First-principles data

Calculations on CrNbTe4 (P2/m) with r²SCAN+rVV10 yield an orbital-resolved DOS at EF for Cr 3d (eV⁻¹ per Cr atom) of 0.20, an orbital-resolved DOS at EF for Nb 4d (eV⁻¹ per Nb atom) of 0.66, an orbital-resolved DOS at EF for Te 5s (eV⁻¹ per Te atom) of 0.003 and an orbital-resolved DOS at EF for Te 5p (eV⁻¹ per Te atom) of 0.11.
With r²SCAN, we obtain for Zr3Rh2Au (P4/mmm) an optical absorption per unit volume of a small spherical particle in water between 400 and 700 nm of 23 μm²/μm³ and an optical absorption per unit volume of a small spherical particle in water between 700 and 1350 nm of 4.3 μm²/μm³.
With r²SCAN, we obtain for D03 Mn3Si (NSP calculation) a calculated Eg of 0.00 eV. Measurements on Mn3Si (Fm-3m) find a band gap of 0 eV (a metal, no gap).
With r²SCAN, we obtain for magnesium arsenide (MgAs2) (I4_122) an atomic volume of 24.1 Å^3/atom.
With r²SCAN, we obtain for Mg2Au4Sn intermetallic (C2/m) an atomic volume of 18.5 Å^3/atom.
Calculations on a Na dopant on a Ba site (Na_Ba) in K2NiF4-type Ba2SnO4 (sublattice concentration 1/10) with r²SCAN+D3(BJ)-ATM yield a net spin magnetic moment per cell of 1 Bohr magnetons and a max. atomic spin moment ms of 0.121 Bohr magnetons.
Calculations on cesium copper scandium telluride (CsCu2Sc3Te6) (C2/m) with r²SCAN+rVV10 yield a C11 of 74.8 GPa, a C12 of 18.0 GPa, a C13 of 23.0 GPa, a C22 of 79.5 GPa, a C23 of 21.1 GPa and a C33 of 70.4 GPa.
Calculations on rhombohedral FeF3 (R-3c) with r²SCAN+U yield a convex hull distance ΔE_hull of 0.0 meV/atom and a theoretical density of 3.66 g cm⁻³. Experimentally, it has a density of 3.52 g/cm³ (D0_12).
With r²SCAN+U, we obtain for nickel rhodium oxide (NiRhO4) (P2/m) an orbital-resolved DOS at EF for Ni 3d (eV⁻¹ per Ni atom) of 0.34, an orbital-resolved DOS at EF for Rh 4d (eV⁻¹ per Rh atom) of 0.73 and an orbital-resolved DOS at EF for O 2p (eV⁻¹ per O atom) of 0.39.
Calculations on Ca3Zn4Al2 intermetallic (C2/m) with r²SCAN yield an atomic volume of 21.7 Å^3/atom.
Calculations on orthorhombic SrCuO2 (-2% isotropic strain within the (010) plane) with PBEsol (remark: doubtful: a missing or small moment may come from starting with too little spin, or none) yield a D(E) averaged from about 0.2 eV below to about 0.2 eV above EF of 0.173 states/eV per atom.
With r²SCAN, we obtain for LaMn2AlGaC (P4mm) (remark: doubtful) a net spin moment of 0.87 μB/atom.
Calculations on a Ga dopant on an Al site (Ga_Al) in palladium nickel aluminum phosphide (PdNi4AlP) (P4/mmm) (sublattice concentration 1/4) with HISS yield a D(E) averaged from about 0.4 eV below to about 0.4 eV above EF of 0.126 states/eV per atom.
With HSE06, we obtain for strontium molybdenum cadmium oxide (Sr2MoCdO6) (Fm-3m) (at the lattice parameters of Sr2UCdO6) (remark: doubtful) a hole effective mass (harmonic mean over directions) of 1.752 m₀.
With LDA, we obtain for Zn2SeTe (R-3m) a D(E) averaged from about 0.2 eV below to about 0.2 eV above EF of 0.363 states/eV per atom.
Calculations on cesium protactinium neptunium oxide (Cs2PaNp3O12) (P-1) with r²SCAN yield a convex hull distance ΔE_hull of 1 meV/atom, an E_coh per atom of 6.18 eV per atom, a theoretical density of 6.63 g cm⁻³ and an E_form (SOC) of -3.176 eV per atom.